- Os2TiSi (space group Fm-3m): r2SCAN volume 13.5 Å³ per atom
- AlAuK2As2 (space group Ibam): r2SCAN volume 27.5 Å³ per atom
- tetragonal Cs<sub>4</sub>Pb<sub>5</sub> (space group I4): HSE06 calculated band gap 1.07 eV
- YTcSi (space group P4/nmm), no spin: r2SCAN volume 19.1 Å³ per atom
- anti-K2NiF4-type Ca<sub>4</sub>Sb<sub>2</sub>O: r2SCAN+rVV10, averaged at 300 K mean hole mass 0.47 mₑ
- tetragonal NiRuCu<sub>2</sub> (space group I4/mmm): MACE-MPA-0 (machine-learned potential) volume 12.3 Å³ per atom
- BiVS4 (space group P-6m2), no spin: PBE calculated band gap 0.00 eV
- vacancy-ordered double perovskite rubidium hexachlorostannate(IV) (space group Fm-3m), at p = 0.5 GPa: GW (G0W0 from PBE) calculated band gap 4.99 eV [experimental value: Rb2SnCl6 (Fm-3m) at ambient pressure: optical gap = 4.42 eV (powder, diffuse reflectance)]
- NiCuIn (space group I4mm): MACE-MPA-0 (machine-learned potential) lowest optical phonon at the zone centre (negative if imaginary) 137.7 cm⁻¹
- tetragonal CuMnF<sub>4</sub> (space group I4/mcm): r2SCAN+U density 4.78 g/cm³, energy above competing phases -5 meV/atom
- Lu5Ir3 (space group P63/mcm): r2SCAN energy of formation -0.89 eV per atom
- TmMgPd2H3 (space group R-3m): r2SCAN volume 11.5 Å³ per atom